Simulation summary

Formula; Symmetry; Theory; Remark; V/N [Å³/atom]; lab value
rhombohedral NdOF; -; vdW-DF3-opt2; -; 15; volume = 14.74 Å³/atom (diffraction)
rhombohedral KTlCl2; R-3m; hybrid DFT (HSE06); -; 33; -
rhombohedral Al6Ge5; R-3c; r²SCANh; -; 20; -
cubic CoNiZnSn; F-43m; HSE12s; doubtful; 14; -
Sr2Ti2Sb2OF2; I4/mmm; r²SCAN+rVV10; -; 19; -
rhombohedral MgTi4C3N2; R-3m; DFT (PBEsol); -; 10; -
cubic LiIn5Se4S4; F-43m; r²SCAN+rVV10; -; 24; -
monoclinic TaSbS4; P2/m; r²SCAN+rVV10; -; 23; -
monoclinic Ca5Te4Se; C2/m; DFT (PBEsol); -; 30; -
orthorhombic BaAl2Se2Te2; Cccm; r²SCAN+D3(BJ)-ATM; -; 32; -
orthorhombic Ti2Ga3; Fdd2; DFT (r2SCAN); -; 16; Ti2Ga3 (P4/m): volume = 15.84 Å³/atom (diffraction)
hexagonal YCr2As3; P63/mmc; r²SCAN+rVV10; -; 19; -
orthorhombic ScSe3; Cmcm; vdW-DF-cx; -; 21; -
tetragonal Cs2CuAuC4; P4/mmm; DFT (LDA); -; 26; -
hexagonal La2O; P63mc; MACE-MPA-0 (machine-learned potential); -; 24; -
monoclinic CSi2; C2/m; PET-OMat-S (machine-learned potential); -; 13; -